r²SCAN+U run on Fe17O25 [C2/m] finished: net magnetization = 0.00 μ_B/atom
r²SCAN+rVV10 run on Nd2PdGeRu2O12 [P312] (remark: 4f moments left out) finished: net magnetization = 0.00 μ_B/atom
r2SCAN meta-GGA run on Ag2O2F3 [P-1] finished: net magnetization = 0.00 μ_B/atom
r²SCAN+rVV10 run on IrLaGe [P4/nmm] finished: net magnetization = 0.00 μ_B/atom
optB88-vdW run on EuK2GeSe5 [P21/c] (remark: in its own antiferromagnetic order) finished: net magnetization = 0.00 μ_B/atom
r2SCAN meta-GGA run on MoNi15Al4 [P4/mmm] finished: net magnetization = 0.11 μ_B/atom
r²SCAN+rVV10 run on Na2Cu2HfS4 [C2/m] finished: net magnetization = 0.00 μ_B/atom
DFT-LDA run on Al6Ga2Fe [P-62m], parallel (FM) spin order finished: net magnetization = 0.03 μ_B/atom
r2SCAN meta-GGA run on Tl4K3Te4 [Immm] finished: net magnetization = 0.00 μ_B/atom
r²SCAN+U+rVV10 run on MoRb2I2Br4 [C2/m] finished: net magnetization = 0.00 μ_B/atom
r2SCAN meta-GGA run on NbTiO4 [I-4m2] finished: net magnetization = 0.13 μ_B/atom
HSE06 hybrid DFT run on Sr3CuVN3 [P-3] finished: net magnetization = 0.03 μ_B/atom
r2SCAN meta-GGA run on Fe3Zr2Hf [P4/mmm] finished: net magnetization = 0.00 μ_B/atom
r²SCAN+rVV10 run on NpCaBr6 [C2/m] finished: net magnetization = 0.00 μ_B/atom
r²SCAN+rVV10 run on ReCl5 [P21/c] finished: net magnetization = 0.33 μ_B/atom
r2SCAN meta-GGA run on GaPtO4 [I41md] finished: net magnetization = 0.17 μ_B/atom
GGA-PBEsol run on VTe2 [Pnnm] (remark: not the ground state) finished: net magnetization = 0.00 μ_B/atom
GGA-PBEsol run on VAu3 [P4/nmm], (110) surface, 8.8 Å film finished: net magnetization = 0.21 μ_B/atom
MS2 run on orthorhombic terbium manganite (remark: in its own antiferromagnetic order; 4f moments left out) finished: net magnetization = 0.00 μ_B/atom
r2SCAN meta-GGA run on RuFeLaGe2 [I-4m2] finished: net magnetization = 0.00 μ_B/atom
r2SCAN meta-GGA run on Al2NiMn [P4/mmm] finished: net magnetization = 0.71 μ_B/atom; vs measured: Ni0.5Mn0.5Al (alloy, Pm-3m): saturation moment per atom 0.385 μB (4 K, vibrating sample magnetometry)
r²SCAN+rVV10 run on SnBa3N [P63/mmc] finished: net magnetization = 0.16 μ_B/atom
r2SCAN meta-GGA run on CoRh2Ti [C2/m] finished: net magnetization = 0.60 μ_B/atom
r²SCAN-L run on FeInBaF6 [P3m1] finished: net magnetization = 0.56 μ_B/atom